At the HSE06 level, ordered Cs0.5Rb0.5LiSe (P4mm) (in the CsRbLi2S2 lattice) shows a calculated smallest valence-to-conduction band gap at the same k-point of 3.506 eV.
According to PBEsol, PbPdSe2O6 (C2/c) (in the BaPdSe2O6 lattice) has a calculated smallest valence-to-conduction band gap at the same k-point of 1.769 eV.
At the HISS level, ordered Hg0.4Cd0.6S0.4Te0.6 (Imm2) (in the Hg2Zn3S2Te3 lattice) shows a calculated smallest valence-to-conduction band gap at the same k-point of 1.143 eV.
According to HSE06, a freestanding sheet of GeBi2S4 (R-3m) (2L) has a calculated smallest valence-to-conduction band gap at the same k-point of 1.319 eV.
At the GW (G0W0@HSE06) level, calcium tungstate (CaWO4) (P2/c) shows a calculated smallest valence-to-conduction band gap at the same k-point of 6.002 eV.
At the r²SCAN level, RbAg2AuS2 (C2/m) ((010) in-plane biaxial strain of +0.8%) shows a calculated smallest valence-to-conduction band gap at the same k-point of 2.345 eV.
According to HISS, FeSi-type ruthenium monosilicide (uniaxial [001] strain of +1.5%) has a calculated smallest valence-to-conduction band gap at the same k-point of 1.129 eV, a strain energy per atom of 2.400 meV atom⁻¹ and a σ (uniaxial, tension positive) of 3.926 GPa. When unstrained RuSi (P213) is measured, the band gap is 0.26 eV (electrical transport).
According to PBE0, ordered PbCdS1.5Te0.5 (Cm) has a calculated smallest valence-to-conduction band gap at the same k-point of 2.373 eV.
At the TASK level, PbSiO4 (C2221) shows a calculated smallest valence-to-conduction band gap at the same k-point of 2.695 eV.
At the DSH level, calcium arsenide (Ca3As2) (P63/mmc) shows a calculated smallest valence-to-conduction band gap at the same k-point of 2.536 eV and a median optical transition energy of 5.123 eV.
At the PBEsol level, zinc diarsenide (ZnAs2) (I4122) shows a calculated smallest valence-to-conduction band gap at the same k-point of 0.654 eV. In experiments on ZnAs2 (P21/c), the band gap is 0.92 eV.
At the HSEsol level, ordered Mg0.4Hg0.2Zn0.4Se (I-4m2) shows a calculated smallest valence-to-conduction band gap at the same k-point of 1.764 eV.
At the HSE06 level, MgAl2TiO6 (R3) (uniaxial [0001] strain of -3.6%) shows a calculated smallest valence-to-conduction band gap at the same k-point of 5.139 eV, a strain energy per atom of 12.54 meV atom⁻¹ and a σ (uniaxial, tension positive) of -11.99 GPa.
According to DD-RSH-CAM, K2Na2MgZn3P4 (Fmm2) (+3% uniaxial strain along [100]) has a calculated smallest valence-to-conduction band gap at the same k-point of 1.776 eV.
At the r²SCAN+D3(BJ) level, ordered GaSe0.5S0.5 (R3m) ((0001) in-plane biaxial strain of +1%) shows a calculated smallest valence-to-conduction band gap at the same k-point of 1.536 eV.
According to HSE06, sodium hexafluorotantalate (NaTaF6) (P42/mcm) ([001], [110] shear strain component = +4.5%) has a calculated smallest valence-to-conduction band gap at the same k-point of 8.477 eV, an orientationally averaged effective hole mass (harmonic average) of 4.925 m_0, a strain energy per atom of -0.104 meV atom⁻¹ and a shear stress σs of -0.005 GPa.
According to HISS+SOC, radium selenide (RaSe) (Fm-3m) (in the RaTe lattice) has a calculated smallest valence-to-conduction band gap at the same k-point of 2.749 eV.
At the PBEsol level, the (101) surface of AuGaSe2 (I-42m) (10.3 Å film) shows a calculated smallest valence-to-conduction band gap at the same k-point of 1.683 eV.
According to evGW@r²SCAN, Mg3BN3 (P4/mmm) (+1.5% biaxial strain in the (100) plane) has a calculated smallest valence-to-conduction band gap at the same k-point of 2.292 eV.
At the HISS+SOC level, InGa3Al2N6 (C2) shows a calculated smallest valence-to-conduction band gap at the same k-point of 3.933 eV.
At the evGW0@r²SCAN level, MgGeN2 (Cm) shows a calculated smallest valence-to-conduction band gap at the same k-point of 3.319 eV. In experiments on MgGeN2 (Pna21), the band gap is 4.28 eV (film, optical transmittance).
At the HISS level, ordered AgIn0.5Ga0.5Se2 (I-42m) shows a calculated smallest valence-to-conduction band gap at the same k-point of 1.193 eV. Experiment gives AgIn0.5Ga0.5Se2 (alloy, I-42d) a band gap of 1.4 eV (optical transmission edge).
According to r²SCAN+D3(BJ), strontium zinc oxide (SrZnO2) (Pnma) (under 12 GPa pressure) has a calculated smallest valence-to-conduction band gap at the same k-point of 2.855 eV. In the lab, SrZnO2 (Pnma) shows a band gap of 3.95 eV (nanostructure, optical absorption edge).
At the HSE06 level, cubic rubidium magnesium chloride ((110) in-plane biaxial strain of +1%) shows a calculated smallest valence-to-conduction band gap at the same k-point of 5.914 eV, a strain energy per atom of 1.046 meV atom⁻¹ and an average in-plane stress (tensile positive) of 0.650 GPa.